Task: estimate the r²SCAN+rVV10 result for melt-quenched amorphous SiAlHfOx (Si:Al:Hf = 50:29:21) (remark: a learned potential made the glass).
Answer: electronic dielectric constant 2.75 and static permittivity ε_s 7.23

Task: estimate the r²SCAN+rVV10 result for C9H24CoNP2S (space group P-1).
Answer: n-type DOS effective mass 2.9 m₀, CB effective density of states at 300 K 1.2e+20 cm⁻³, spacing of the two lowest CBs 0.07 eV, hole density-of-states effective mass 16 m₀, effective density of states in the valence band at 300 K 1.6e+21 cm⁻³ and energy separation between the two highest valence bands 0.11 eV

Task: estimate the r²SCAN+D3(BJ) result for a 2D sheet of Ti3Se2 (space group I4/mmm) (2 layers).
Answer: cleavage energy 0.66 J/m2

Q: What does r²SCAN give for BaAg2HfSe2S2 (space group C2)?
A: The electron effective mass is 0.69 m₀.

Q: What does r²SCAN give for Ca4CeN4 (space group C2/m) (at 300 K)?
A: The percentage ratio of third-order to harmonic forces under classical thermal sampling is 15, the four-phonon scattering as a percentage of all scattering of heat-carrying phonons is 6 and the coherences' conductivity κ_C as a percentage of total lattice thermal conductivity is 8.

Task: estimate the r²SCAN+rVV10 result for PaHCl2 (space group P63/mmc).
Answer: 6d orbital population per Pa atom (occupied states) 1.9, mean energy of the filled protactinium 6d states measured from the Fermi level -5.68 eV, 5f orbital population per Pa atom (occupied states) 2.0, mean energy of the filled protactinium 5f states measured from the Fermi level -1.14 eV, 1s orbital population per H atom (occupied states) 1.0 and mean energy of the filled hydrogen 1s states measured from the Fermi level -5.61 eV

Task: estimate the r²SCAN result for YBiCu2O2S2 (space group P4mm).
Answer: compression modulus 97 GPa

Task: estimate the r²SCAN result for Nb4NiAs (space group P4/mcc).
Answer: interband imaginary permittivity ε″ at 3 eV 20 and interband imaginary permittivity ε″ at 5 eV 11

Task: estimate the r²SCAN result for VMoP2 (space group P-3m1).
Answer: interband imaginary permittivity ε″ at 0.5 eV 34, interband imaginary permittivity ε″ at 0.75 eV 45, interband imaginary permittivity ε″ at 1 eV 40, interband imaginary permittivity ε″ at 1.25 eV 28, interband imaginary permittivity ε″ at 1.5 eV 27 and interband imaginary permittivity ε″ at 2 eV 23

Task: estimate the r²SCAN+rVV10 result for C28H18Br4CoF2N2O2 (space group C2).
Answer: heat of formation -0.11 eV/atom

Q: What does r²SCAN give for RbLaW2O8 (space group C2/m)?
A: The nearest-neighbour W–O distance is 1.77 angstrom, the nearest-neighbour La–O distance is 2.47 angstrom and the nearest-neighbour Rb–O distance is 2.68 angstrom.

Q: What does r²SCAN give for Y3Ru3Al (space group Cmcm)?
A: The plasma energy is 2.53 eV, the √⟨v_F²⟩ is 2.77 ×10⁵ m/s, the resistivity–mean free path product (ρλ) is 23.7 ×10⁻¹⁶ Ω m², the minimum plasma energy ħω_p is 2.46 eV, the maximum plasma frequency is 2.63 eV and the resistivity–mean free path product along the best axis is 20.5 ×10⁻¹⁶ Ω m².

Task: estimate the r²SCAN+rVV10 with HSE06 band edges result for a Ba atom occupying a Cs lattice site in CsKZrS3 (space group C2/c) (remark: further charges may be stable).
Answer: emission FWHM at 300 K for hole capture in charge state 0 0.42 eV

Q: What does r²SCAN+rVV10 give for melt-quenched amorphous Al-Hf-O-N (cation ratio Al:Hf = 82:18, N/(N+O) = 0.48) (remark: a learned potential made the glass; this method failed its lab check; its conductivities tend to be low)?
A: The Allen–Feldman thermal conductivity κ_AF at T = 100 K is 0.401 W/(m·K), the Allen–Feldman thermal conductivity κ_AF at T = 150 K is 0.644 W/(m·K), the Allen–Feldman thermal conductivity κ_AF at T = 200 K is 0.837 W/(m·K), the Allen–Feldman thermal conductivity κ_AF at T = 250 K is 0.982 W/(m·K), the Allen–Feldman thermal conductivity κ_AF at T = 400 K is 1.23 W/(m·K) and the Allen–Feldman thermal conductivity κ_AF at T = 500 K is 1.31 W/(m·K).

Task: estimate the G₀W₀@r²SCAN, plus r²SCAN's shift by spin-orbit coupling result for ZnB12O14(OH)10 (space group P21/c) (on the r2SCAN+rVV10 structure).
Answer: calculated band gap E_g 9.51 eV

Q: What does PET-OMat-S (machine-learned potential) give for Co5Al4Sn (space group P4/mmm)?
A: The C44 is 83.82 GPa, the Poisson's ratio (Hill) is 0.294, the aggregate compressional wave velocity V_P is 6.166 km/s, the aggregate shear-wave velocity V_S is 3.333 km/s and the Debye temperature from elastic constants is 478.8 K.

Task: estimate the HSE result for SrSmCuS3 (space group Pnma) (remark: 4f levels left out).
Answer: calculated band gap E_g 2.15 eV

Task: estimate the GGA-PBEsol result for LuSc2S3 (space group P-3m1).
Answer: lowest optical phonon frequency at Γ (imaginary shown as negative) 114.4 cm⁻¹, phonon-limited in-plane resistivity ρ_ab at 300 K 26.29 uOhm cm, phonon resistivity ρ_ph parallel to c at T = 300 K 26.82 uOhm cm, dimensionless electron–phonon coupling λ_el-ph 0.719 and mean free path l_e of conduction electrons at 300 K 3.632 nm

Q: What does r²SCAN+rVV10 give for Th(C2O4)2·4H2O (space group C2/c)?
A: The volume is 10.1 Å³/atom.

Task: estimate the HSE06 + SOC result for electrons in tetragonal BiOBr (space group P4/nmm).
Answer: maximum PF/τ at 300 K with a Seebeck coefficient of at least 100 μV/K in magnitude 4.1 ×10¹⁰ W/(m K² s)

Q: What does r²SCAN give for TiAl3-type Pd3Tl (space group I4/mmm) (remark: metallic, and in good metals electrons carry most of the heat)?
A: The B/G is 3.61, the longitudinal sound velocity is 3.95 km/s, the transverse sound velocity is 1.78 km/s, the v_m is 2.00 km/s, the Θ_D is 234 K and the κ_ph,min is 0.64 W/(m·K).

Q: What does BEEF-vdW give for HfTiVSe6 (space group Cm) (-3% uniaxial strain along [010])?
A: The density of states within about 0.2 eV of the Fermi energy is 0.477 states/eV per atom, the spin polarization around the Fermi energy is 73.54 %, the maximum local spin moment is 1.264 μB, the strain energy per atom is 6.675 meV per atom and the uniaxial stress (tension positive) is -2.873 GPa.

Q: What does r²SCAN give for high-pressure clinoenstatite (MgSiO3) (remark: without LO-TO splitting)?
A: The highest phonon wavenumber at q = 0 (without LO–TO splitting) is 1072 cm⁻¹.
Measurements on MgSiO3 (R-3) find a highest zone-centre phonon of 802 cm⁻¹ (powder, 293 K, Raman spectroscopy).

Q: What does r²SCAN0 give for SbAs3Te6 (space group P21/m) (+3.6% biaxial strain in the (001) plane, other dimensions held)?
A: The calculated E_g^dir is 1.497 eV.

Task: estimate the r²SCAN with HSE06 band edges result for a Ti monovacancy in ordered TiRhSb0.5As0.5 (space group Pm) (site 1b at 0.63 0.5 0.88, in the growth that favours it most) (remark: further charges may be stable).
Answer: defect formation energy with E_F halfway between the VBM and CBM 1.25 eV

Task: estimate the r²SCAN result for a (1 0 1) slab of TlAgZn2As2Se4S2 (space group I222).
Answer: valence band maximum below the vacuum level 5.56 eV

Task: estimate the r²SCAN result for MnRhP (space group P-62m).
Answer: shear modulus 77.4 GPa, Young's modulus E 202 GPa, ν 0.30, ρ_calc 7.78 g/cm^3, bulk modulus 169 GPa and universal anisotropy 0.02
As measured, MnRhP (P-62m) has a bulk modulus of 213.5 GPa (high-pressure X-ray diffraction).

Q: What does r²SCAN+U give for MnFe2F8 (space group I-42m) (remark: without LO-TO splitting)?
A: The highest phonon wavenumber at q = 0 (without LO–TO splitting) is 569 cm⁻¹.

Task: estimate the r²SCAN result for ThCr2B6 (space group Immm).
Answer: Cr quadrupolar coupling magnitude 20.9 MHz and highest nuclear quadrupole resonance frequency of chromium 10.9 MHz

Q: What does r²SCAN give for K2C2O4·H2O (space group C2/c)?
A: The electron effective mass is 5.90 m₀.

Q: What does r²SCAN shifted to the HSE06 gap give for Ra2SrV2O8 (space group R3m)?
A: The n(0) is 1.96, the optical dielectric constant is 3.82, the n at 589 nm is 2.00, the Δn (long-wavelength limit) is 0.016, the birefringence Δn at 589 nm is 0.018 and the V_d is 34.

Q: What does r²SCAN with HSE06 band edges give for interstitial H in Ag2GaBO4 (space group I-4) (in equilibrium with the phases into which the crystal would decompose)?
A: The E_form at the VBM (q = +1) is -0.04 eV, the E_form at the VBM (q = 0) is 2.00 eV and the E_form at the VBM (q = -1) is 4.78 eV.